{"compound": "antiperovskite TlY3C", "method": "WC", "mean atomic volume [Å3/atom]": 23.1}
{"compound": "Li8TeO3", "space_group": "Pm-3m, no. 221", "method": "PBE", "mean atomic volume [Å3/atom]": 12.0}
{"compound": "Fe3Ni4As4", "space_group": "C2/m", "method": "r2SCAN", "mean atomic volume [Å3/atom]": 13.9}
{"compound": "wurtzite AlN", "method": "TPSS", "mean atomic volume [Å3/atom]": 10.5, "measured": "volume 10.43 Å³/atom (diffraction)"}
{"compound": "OsMgSi", "space_group": "P4/nmm, no. 129", "system": "without spin polarization", "method": "r2SCAN", "mean atomic volume [Å3/atom]": 16.8}
{"compound": "ordered Sn0.25Si0.25Ge0.5", "space_group": "P3m1, no. 156", "system": "biaxially strained by -1.6% in the (0001) plane", "method": "GFN1-xTB (tight binding)", "mean atomic volume [Å3/atom]": 25.0}
{"compound": "Cu5Ca", "space_group": "P6/mmm, no. 191", "method": "r2SCAN", "mean atomic volume [Å3/atom]": 14.7}
{"compound": "SrIBr", "space_group": "Pnma, no. 62", "method": "vdW-DF3-opt2", "mean atomic volume [Å3/atom]": 37.3}
{"compound": "CuSi2P3", "space_group": "Imm2", "method": "HSE06+D3", "mean atomic volume [Å3/atom]": 17.3}
{"compound": "AgLi5O4", "space_group": "I-4, no. 82", "method": "r2SCANh", "mean atomic volume [Å3/atom]": 9.5}
{"compound": "FeRbF4", "space_group": "P-6m2, no. 187", "method": "r2SCAN+U", "mean atomic volume [Å3/atom]": 24.9, "measured": "FeRbF4 (Pbcm): volume 15.30 Å³/atom (diffraction)"}
{"compound": "ScLi", "space_group": "P4/mmm, no. 123", "method": "r2SCAN+D3(BJ)", "remark": "doubtful: it relaxed to a cell whose proportions differ from the given one's by over 8%", "mean atomic volume [Å3/atom]": 21.8}
{"compound": "ordered Sn0.25Si0.75", "space_group": "P3m1, no. 156", "method": "SCAN", "mean atomic volume [Å3/atom]": 23.3}
{"compound": "LiYZn2", "space_group": "Fm-3m", "method": "PBEsol", "mean atomic volume [Å3/atom]": 18.3}
{"compound": "rock-salt BaS", "method": "LDA", "mean atomic volume [Å3/atom]": 30.9, "measured": "volume 32.58 Å³/atom (diffraction)"}
{"compound": "TaNbC2", "space_group": "P-3m1", "method": "r2SCAN", "mean atomic volume [Å3/atom]": 11.8}